Computed values

According to r2SCAN, Nb5Ta2Ti2 (space group P-1) has a mean Bader charge (Ti) of 0.80 e, a mean Bader charge (Ta) of -0.32 e and a mean Bader charge (Nb) of -0.19 e.
According to r²SCAN+rVV10, La2(C4O4)(SO4)2·4H2O (space group P2_1/c) has an electrons per atom (filled shells, La 5d) of 1.1, a band centre from the valence band top (filled shells, La 5d) of -5.15 eV, an electrons per atom (filled shells, La 4f) of 0.2, a band centre from the valence band top (filled shells, La 4f) of -3.69 eV, an electrons per atom (filled shells, H 1s) of 0.4 and a band centre from the valence band top (filled shells, H 1s) of -7.85 eV.
At the r²SCAN+rVV10 with HSE06 band edges level, Ru(0001) on Ca-ended CaSnO3(010) (orthorhombic perovskite structure) shows an electron barrier of 0.61 eV.
At the r²SCAN+rVV10 level, TlBr4 (space group C2/m) shows a computed least direct gap with spin-orbit coupling of 1.58 eV.
At the HSE06 level, gamma-lithium orthovanadate shows a computed least direct gap of 5.63 eV and a computed band gap with spin-orbit coupling of 5.62 eV. Experiment gives Li3VO4 (Pmn21) an optical gap of 3.87 eV (single crystal, UV-visible transmission edge).
According to r²SCAN with spin–orbit coupling, ordered InAs0.875P0.125 (space group F-43m) has a r2SCAN gap with the coupling of 0.16 eV.
At the Boltzmann equation in the hybrid HSE06 level, Zn2SnSiN4 (space group Pmn21) shows a share of the lattice thermal conductivity that is tunnelling between modes at 300 K by the Boltzmann equation in HSE06 of 0.38 %, a ratio of the best direction's lattice thermal conductivity to the worst's at 300 K by the Boltzmann equation in HSE06 of 1.26, a lattice thermal conductivity in its worst direction at 300 K by the Boltzmann equation in HSE06 of 34.42 W/(m K), a mean width of the phonons, as a share of their frequency, at 300 K by the Boltzmann equation in HSE06 of 0.67 %, a mean lattice thermal conductivity at 300 K by the Boltzmann equation in HSE06 of 39.74 W/(m K) and a mean lattice thermal conductivity in HSE06 at 300 K in grains of 20 nm of 4.6 W/(m K).
According to r²SCAN+rVV10, TmOI (space group P4/nmm) (at 300 K) has a median speed (heat carriers along the worst direction) of 1.2 km/s and a median lifetime (heat carriers along the worst direction) of 46 ps.